Calculated properties

intermetallic MnPd3Cu2 (space group No. 65)
functional: r2SCAN
distance to the convex hull: 0.0 meV atom⁻¹
atomisation energy per atom: 4.18 eV per atom
total DOS at the Fermi energy: 0.16 per eV per atom
bare Sommerfeld coefficient: 2.22 mJ/(mol K²)
calculated density: 10.1 g/cc

intermetallic TiV6Fe2 (space group No. 12)
functional: r2SCAN
distance to the convex hull: 31 meV atom⁻¹
atomisation energy per atom: 4.73 eV per atom
total DOS at the Fermi energy: 0.78 per eV per atom
bare Sommerfeld coefficient: 16.47 mJ/(mol K²)
calculated density: 6.65 g/cc

non-crystalline Si0.52La0.35Al0.13O0.936N0.55
functional: r2SCAN+rVV10
remark: a learned potential made the glass
vibrational contribution to the entropy at room temperature: 2.07 k_B per atom
ZPE: 86.7 meV atom⁻¹

intermetallic Ti3Sn (space group No. 221)
functional: PBEsol+DMFT
Sommerfeld coefficient γ: 18.604 mJ/(mol K²)

Ir2CrGa (space group P4/mmm)
functional: r2SCAN
distance to the convex hull: 0.0 meV atom⁻¹
atomisation energy per atom: 5.51 eV per atom
total DOS at the Fermi energy: 0.32 per eV per atom
bare Sommerfeld coefficient: 3.04 mJ/(mol K²)
calculated density: 15.32 g/cc
formation energy with SOC: -0.350 eV per atom

intermetallic Y3Ni5Al19 (space group No. 63)
functional: r2SCAN
distance to the convex hull: 7 meV atom⁻¹
atomisation energy per atom: 4.38 eV per atom
total DOS at the Fermi energy: 0.26 per eV per atom
bare Sommerfeld coefficient: 16.2 mJ/(mol K²)
calculated density: 4.12 g/cc

gillespite-type BaCrSi4O10
functional: r2SCAN+U
CV,m at 50 K: 54 J/(mol K)
CV,m at 100 K: 112 J/(mol K)
CV,m at 200 K: 203 J/(mol K)
CV,m at 298 K: 261 J/(mol K)
CV,m at 600 K: 344 J/(mol K)
CV,m at 1000 K: 376 J/(mol K)

intermetallic Ti2Co (space group No. 139), -1.2% uniaxial strain along [110]
functional: PBEsol+DMFT
Sommerfeld coefficient γ: 8.472 mJ/(mol K²)
experiment: Ti2Co (Fd-3m): Sommerfeld coefficient = 5.85 mJ/(mol K²) (by heat capacity, on a single crystal)

Sc5SiSe4 (space group I4/m)
functional: r2SCAN
distance to the convex hull: 4 meV atom⁻¹
atomisation energy per atom: 5.16 eV per atom
total DOS at the Fermi energy: 0.48 per eV per atom
bare Sommerfeld coefficient: 11.3 mJ/(mol K²)
calculated density: 4.61 g/cc

intermetallic YIr2Ga2 (space group No. 139)
functional: r2SCAN
distance to the convex hull: 90 meV atom⁻¹
atomisation energy per atom: 5.53 eV per atom
total DOS at the Fermi energy: 0.63 per eV per atom
bare Sommerfeld coefficient: 7.35 mJ/(mol K²)
calculated density: 11.25 g/cc
formation energy with SOC: -0.717 eV per atom

magnesium nickel platinum sulfide Mg4NiPtS8 (space group No. 12), +1.6% uniaxial strain along [100], other dimensions held
functional: PBEsol+DMFT
Sommerfeld coefficient γ: 9.51 mJ/(mol K²)

Pb3(AsO4)2 (space group No. 14)
functional: r2SCAN
phonon entropy at 50 K: 62 J/(mol K)
phonon entropy at 100 K: 146 J/(mol K)
phonon entropy at 200 K: 274 J/(mol K)
phonon entropy at 298 K: 369 J/(mol K)
phonon entropy at 600 K: 566 J/(mol K)
phonon entropy at 1000 K: 724 J/(mol K)

cesium palladium hydride Cs2PdH4 (space group No. 136)
functional: r2SCAN+rVV10
CV,m at 50 K: 57.4 J/(mol K)
CV,m at 100 K: 71.4 J/(mol K)
CV,m at 200 K: 89.6 J/(mol K)
CV,m at 298 K: 105.7 J/(mol K)
CV,m at 600 K: 138.6 J/(mol K)
CV,m at 1000 K: 156.8 J/(mol K)

lanthanum iridium nickel phosphide La2Ir3NiP4 (space group No. 115), +3.6% shear strain between [110] and [001]
functional: PBEsol+DMFT
remark: doubtful: the cells may differ in a second way, such as a distortion that only some of them made, so their differences needn't come from the stated change
Sommerfeld coefficient γ: 13.12 mJ/(mol K²)

intermetallic LaNiZn (space group No. 189)
functional: r2SCAN, harmonic
edge wavenumber ratio ν_high/ν_low for the first gap in the r2SCAN lattice vibration spectrum (1 in the absence of a gap): 1.22
zero-point energy (ZPE) calculated with r2SCAN: 19.5 meV atom⁻¹
S_vib(298 K, r2SCAN): 132.3 J/(mol K)

hcp Rh
functional: LDA
lowest optical-branch frequency at the BZ center (negative for an imaginary mode): 161.5 cm^-1
αV/3 (300 K): 7.280 10⁻⁶/K
α⊥c(300 K): 7.044 10⁻⁶/K
linear thermal expansion coefficient parallel to the c axis at room temperature: 7.751 10⁻⁶/K
macroscopic Grüneisen parameter at room temperature: 2.264
heat capacity at constant pressure (300 K): 24.84 J/(mol K)
experiment: Rh (Fm-3m): linear thermal expansion coefficient = 8.4 10⁻⁶/K (293 K, selected literature value), linear thermal expansion coefficient = 8.3 10⁻⁶/K (mean coefficient); Rh (close-packed, Fm-3m): Grüneisen parameter = 2.3; Rh (fcc, Fm-3m): linear thermal expansion coefficient = 8.2 10⁻⁶/K, heat capacity = 24.98 J/(mol K) (298.15 K)

AgBiSBr2 (space group No. 63)
functional: PBEsol
lowest optical-branch frequency at the BZ center (negative for an imaginary mode): 31.50 cm^-1
αV/3 (300 K): 21.39 10⁻⁶/K
macroscopic Grüneisen parameter at room temperature: 1.758
heat capacity at constant pressure (300 K): 124.50 J/(mol K)
entropy at 298.15 K: 226.45 J/(mol K)

Zr6Cr3Ir2Pd (space group Cmmm)
functional: PBEsol+DMFT
Sommerfeld coefficient γ: 47.04 mJ/(mol K²)

hafnium zinc carbide Hf3Zn3C (space group No. 227)
functional: r2SCAN
phonon entropy at 50 K: 21.0 J/(mol K)
phonon entropy at 100 K: 77.0 J/(mol K)
phonon entropy at 200 K: 165.9 J/(mol K)
phonon entropy at 298 K: 226.1 J/(mol K)
phonon entropy at 600 K: 341.6 J/(mol K)
phonon entropy at 1000 K: 429.1 J/(mol K)

Ag2Ga (Ag → Zn substitution at 4 of 18 Ag sites)
functional: r2SCAN
excess volume relative to the pure elements: -5.89 %
energy of formation ΔEf: 0.0188 eV/atom
energy relative to competing phases: 0.034 eV/atom

ScPtIn (space group P-62m)
functional: r2SCAN
distance to the convex hull: 0.0 meV atom⁻¹
atomisation energy per atom: 5.06 eV per atom
total DOS at the Fermi energy: 0.75 per eV per atom
bare Sommerfeld coefficient: 5.31 mJ/(mol K²)
calculated density: 10.12 g/cc
formation energy with SOC: -1.018 eV per atom

cerium plutonium phosphide CePu3P4 (space group No. 65)
functional: r2SCAN
distance to the convex hull: 0.0 meV atom⁻¹
atomisation energy per atom: 4.98 eV per atom
total DOS at the Fermi energy: 0.96 per eV per atom
bare Sommerfeld coefficient: 18.16 mJ/(mol K²)
calculated density: 8.63 g/cc
formation energy with SOC: -1.583 eV per atom

titanium tin antimonide TiSnSb (space group No. 70)
functional: r2SCAN
distance to the convex hull: 49 meV atom⁻¹
atomisation energy per atom: 3.83 eV per atom
total DOS at the Fermi energy: 0.52 per eV per atom
bare Sommerfeld coefficient: 3.66 mJ/(mol K²)
calculated density: 7.31 g/cc
formation energy with SOC: -0.327 eV per atom

intermetallic HfFeAl4 (space group No. 51)
functional: r2SCAN
distance to the convex hull: 141 meV atom⁻¹
atomisation energy per atom: 4.49 eV per atom
total DOS at the Fermi energy: 0.35 per eV per atom
bare Sommerfeld coefficient: 4.98 mJ/(mol K²)
calculated density: 6.06 g/cc
formation energy with SOC: -0.260 eV per atom

magnesium zinc germanide MgZnGe (space group No. 62)
functional: r2SCAN
distance to the convex hull: 35 meV atom⁻¹
atomisation energy per atom: 2.50 eV per atom
total DOS at the Fermi energy: 0.19 per eV per atom
bare Sommerfeld coefficient: 1.35 mJ/(mol K²)
calculated density: 5.10 g/cc

a-Co70W5B25
functional: r2SCAN
remark: a learned potential made the glass
vibrational contribution to the entropy at room temperature: 2.95 k_B per atom
ZPE: 51.4 meV atom⁻¹

ordered Sc0.8In0.2N (space group No. 87)
functional: r2SCAN
entropy at 298.15 K: 33.96 J/(mol K)

intermetallic TaCoNiGa (space group No. 129)
functional: PBEsol+DMFT
Sommerfeld coefficient γ: 20.712 mJ/(mol K²)

SiO2 (space group No. 20), at 4 GPa
functional: r2SCAN
lowest optical-branch frequency at the BZ center (negative for an imaginary mode): 56.29 cm^-1
αV/3 (300 K): 10.43 10⁻⁶/K
macroscopic Grüneisen parameter at room temperature: 0.670
heat capacity at constant pressure (300 K): 43.71 J/(mol K)
entropy at 298.15 K: 42.48 J/(mol K)
experiment: SiO2 (amorphous, fused silica) at ambient pressure: linear thermal expansion coefficient = 0.51 10⁻⁶/K (273 to 373 K); SiO2 (low quartz, P3121) at ambient pressure: heat capacity = 44.7 J/(mol K) (298 K); SiO2 (quartz, P3121) at ambient pressure: Grüneisen parameter = 0.66; SiO2 (α) at ambient pressure: standard entropy = 41.8 J/(mol K) (298.15 K)

Sc5Mg2Ni2Pd (space group P4/mbm)
functional: r2SCAN
distance to the convex hull: 4 meV atom⁻¹
atomisation energy per atom: 4.10 eV per atom
total DOS at the Fermi energy: 0.64 per eV per atom
bare Sommerfeld coefficient: 15.0 mJ/(mol K²)
calculated density: 4.20 g/cc

amorphous Si$_{0.5}$Al$_{0.29}$Hf$_{0.21}$O$_{1.855}$
functional: r2SCAN+rVV10
remark: a learned potential made the glass
vibrational contribution to the entropy at room temperature: 1.84 k_B per atom
ZPE: 93.1 meV atom⁻¹

lanthanum zinc selenide La5ZnSe4 (space group No. 139)
functional: r2SCAN+rVV10
distance to the convex hull: 37 meV atom⁻¹
atomisation energy per atom: 5.21 eV per atom
total DOS at the Fermi energy: 0.61 per eV per atom
bare Sommerfeld coefficient: 14.5 mJ/(mol K²)
calculated density: 6.27 g/cc